DFT results

Within r²SCAN, Al₅Au₂Mg₃ (space group No. 12) is found to have a mean atomic volume of 18 Å^3/atom. Fe₃Ta₂Hf (space group No. 123) was studied in r²SCAN, where its real relative permittivity (n² − k²) at 633 nm equals 5.9 and its optical dielectric constant (imaginary part, 633 nm) equals 23. A (101)-oriented surface of titanium diphosphide (TiP₂) (space group No. 62) was studied in r²SCAN, where its specific surface energy equals 1.2 J m⁻². A neutral missing Ti atom (V_{Ti}) in Zn₄TiZr₅ (space group No. 123) (40-atom cell) was studied in GGA-PBEsol, where its density of states N(E) averaged over approximately EF ± 0.4 eV equals 0.865 states/eV per atom. InAg₅Ba₆ (space group No. 71) was studied in r²SCAN, where its average Bader charge of Ba equals 1.13 e, its average Bader charge of Ag equals -1.10 e and its average Bader charge of In equals -1.30 e. Within r2SCAN with HSE06 band edges, c-BN(001) with a Ni₂Ga₃ overlayer (remark: this method failed its lab check) is found to have an n-type SBH of 3.12 eV and a p-type SBH of 2.66 eV. Within BEEF-vdW, with its ensemble's spread, Rh2Si (space group Pnma) is found to have a ΔHf of -0.7 eV/atom. Within B3LYP, barium metaniobate (BaNb₂O₆) (space group No. 51) is found to have a calculated Eg^dir of 4.204 eV. When BaNb2O6 (C2221) is measured, the band gap is 3.77 eV (powder, diffuse reflectance).